First-principles data

| Compound | Space group | System | expt. | Method | Remark | Result |
|---|---|---|---|---|---|---|
| Ru3Ni2 | Cmmm | - | - | HSE06 | - | density of states within about 0.2 eV of the Fermi level 0.872 states/eV per atom |
| ordered Al0.75In0.25P0.5As0.5 | No. 25 | - | - | PBEsol | - | bulk modulus 75 GPa |
| Cs2SiF2Br2Cl2 | No. 69 | - | - | HSE06 | - | volume 31.5 Å³ per atom |
| Ba2CuGaS4 | P21/m | - | - | r2SCAN | - | rms displacement along one axis at 298 K (Ba) 0.115 Å; rms displacement along one axis at 298 K (Cu) 0.129 Å; rms displacement along one axis at 298 K (Ga) 0.093 Å; rms displacement along one axis at 298 K (S) 0.115 Å |
| Y2Zn5Al | No. 63 | - | - | r2SCAN | - | mean Bader basin volume (Y) 16.7 Å³; mean Bader basin volume (Zn) 19.3 Å³; mean Bader basin volume (Al) 20.4 Å³ |
| Pr2HfS5 | No. 62 | - | - | r2SCAN | - | nearest neighbours (Hf–S) 2.55 Å; nearest neighbours (Pr–S) 2.91 Å |
| CoPd8 | No. 139 | - | - | r2SCAN | - | bulk modulus 180 GPa |
| RbMgCrCl6 | No. 149 | - | - | r2SCAN with spin–orbit coupling | - | magnetic anisotropy constant -0.0074 MJ/m³; magnetic anisotropy energy -0.012 meV per magnetic atom; spin magnetisation 0.14 T |
| ZnFe(PO4)2 | No. 11 | - | - | HSE06 | - | sizes of the largest moments within atomic spheres (Fe) 3.88 μB; sizes of the largest moments within atomic spheres (O) 0.12 μB |
| Ca2MnGaO5 | Pnma | - | - | r2SCAN+U | - | mean phonon frequency 327 cm-1; Debye temperature of the mean phonon frequency 627 K; widest phonon gap 21 cm-1; zero point energy 60.8 meV/atom; isochoric specific heat at 298 K 0.629 J/(g K) |
| CoMnTe | Cmcm | - | - | r2SCAN with spin–orbit coupling | - | orbital moments (spins along a, Co) 0.036 μB |
| SrCaMgBi2 | No. 36 | - | - | r2SCAN+rVV10 | - | volume 32.6 Å³ per atom |
| YNi3P2 | C2/m | - | - | r2SCAN | - | states at the Fermi level per eV per atom of its element (Y 4d) 0.51; states at the Fermi level per eV per atom of its element (Ni 3d) 0.85; states at the Fermi level per eV per atom of its element (P 3p) 0.34 |
| Sn in place of Ge or Si at the interface of SiO2 on Si0.75Ge0.25(001) | - | 1.66×10¹⁴ per cm² | - | HSE06 | energies inside the oxide are probably several eV too high; an idealized interface; this method failed its lab check | energy relative to the main interface site (in place of Si, in the interior of Si0.75Ge0.25) 0.11 eV; energy relative to the main interface site (in place of Si, in the third atomic layer of Si0.75Ge0.25) 0.06 eV; energy relative to the main interface site (in place of Ge, in the third atomic layer of Si0.75Ge0.25) 0.00 eV; energy relative to the main interface site (in place of Si, in the interior of SiO2) 4.46 eV |
| ZrCrGaC | No. 156 | - | - | r2SCAN+rVV10 | - | density of states within about 0.4 eV of the Fermi level 0.371 states/eV per atom; spin polarisation near the Fermi level 19.72 %; largest spin moment on one atom 2.038 μB |
| Zn3BeTe4 | I-42m | at 300 K | - | r2SCAN+rVV10 | - | lattice thermal conductivity (a) 16 W/(m K); lattice thermal conductivity (b) 16 W/(m K); lattice thermal conductivity (c) 15 W/(m K) |
| KNa4SnSb3 | P21/c | 119Sn Mössbauer spectrum | - | r2SCAN+rVV10 | - | isomer shift against CaSnO3 or SnO2 (Sn) 1.88 mm/s; quadrupole splitting (Sn) 0.50 mm/s; field gradient Vzz (Sn) -5.43 ×10²¹ V/m²; field gradient's asymmetry (Sn) 0.87 |
| FeSi-type RuGe | - | - | band gap = 0.15 eV (B20 cubic, ceramic, electrical resistivity) | HSE06 | - | calculated band gap 0.61 eV |
| MgPt2Ag | No. 123 | - | - | r2SCAN | - | reflectance (450 nm) 53 %; reflectance (550 nm) 55 %; reflectance (633 nm) 58 %; reflectance (650 nm) 58 % |
| Ru3Sn7 | No. 229 | Al_Sn (7-fold site), 1-in-28 replacement | - | r2SCAN | - | lattice constant a 9.381 Å; mean distance from the doped site to its 7 nearest neighbours 2.802 Å; change in volume per atom -0.754 % |
| LaScZr2P4 | P21/m | 2 + 2 superlattice | - | SG4 | - | formation energy -1.47 eV per atom |
| BaNb2O6 (barium metaniobate) | No. 51 | - | - | PBEsol | - | hole mass (harmonic mean over directions) 1.988 m_e |
| Cu3Se2 | No. 155 | - | - | r2SCAN | - | density of states within about 0.4 eV of the Fermi level 0.665 states/eV per atom; highest zone-centre vibration of the computed cell 209.0 cm⁻¹ |
| In5AlAs2P4 | P1 | - | - | HSE06 | - | longest distance from As to its first shell of neighbours 2.646 Å |